Simulation summary

r2SCAN meta-GGA gives As at the Ge position (As_Ge) in Ga2 Ge1 S1 in I-42d, No. 122 (site fraction 1/8) a lattice parameter a of 5.605 angstrom, a c-axis length of 11.34 angstrom, an average of the 4 shortest interatomic distances from the doping site of 2.466 angstrom and a relative change in mean atomic volume of 0.891 %.
r2SCAN meta-GGA predicts that As3 In5 N2 in Cm, No. 8 has a lattice parameter a of 6.799 angstrom, a lattice parameter b of 20.43 angstrom and a c-axis length of 3.974 angstrom.
r2SCAN meta-GGA gives Cd at the Zn position (Cd_Zn) (site 7 of 7) in S4 Te3 Zn7 in R3m, No. 160 (site fraction 1/21) a lattice parameter a of 4.049 angstrom, a c-axis length of 69.58 angstrom, an average of the 4 shortest interatomic distances from the doping site of 2.733 angstrom and a relative change in mean atomic volume of 1.117 %.
GGA-PBEsol gives the sodium holmium sulfide NaHoS2 in R-3m, No. 166 (remark: not the ground state) a lattice parameter a of 3.927 angstrom, a c-axis length of 19.64 angstrom, a crystal density of 4.785 g/cm3 and an average nearest-neighbor distance of 2.753 angstrom. In experiments on it, a = 3.949, c = 19.86 Å (powder, diffraction).